Computed values

| crystal | symmetry | case | method | E$_{vac}$ − E$_{VBM}$ [eV] | experimental value |
|---|---|---|---|---|---|
| CaTi2F10 | C2 | (10-2) surface, ending in F over F and CaTi2F6, from the bulk band edges | r2SCAN | 10.14 | - |
| FeTaO$_4$ (iron(III) tantalate) | P2/c | (011) surface plane, O termination above Fe, from the bulk band edges | HSE06 | 7.54 | - |
| Mg1 Se2 Zn1 | Pmn2$_1$ | (100) surface plane, Mg1 Se2 Zn1 termination above Mg1 Se2 Zn1, from the bulk band edges | HSE06 | 6.52 | - |
| C$_{12}$H$_{12}$CdI$_2$N$_6$ | P$\bar{1}$ | (001) surface plane, H termination above CN, from the bulk band edges | HSE06 | 5.73 | - |
| Li2 S3 Sn1 | C2/c | (001) surface plane, half a plane of Li termination above 3 S, from the bulk band edges | r2SCAN | 4.71 | - |
| Cd1 Cu2 S1 Sn1 Te3 | Cm | (11$\bar{1}$) surface plane, Te termination above Sn, from the bulk band edges | r2SCAN+rVV10 | 4.80 | - |
| ZrS2 | R-3m | sheet, 5 layers | HSE06+D3 | 7.06 | ZrS2 (P-3m1): surface ionisation energy 6.9 eV (single crystal, (001) face, photoemission threshold) |
| Bi$_2$(SO$_4$)$_3$ (bismuth sulfate) | C2/c | (20$\bar{1}$) surface plane, O termination above O and 2 O, from the bulk band edges | r2SCAN | 8.51 | - |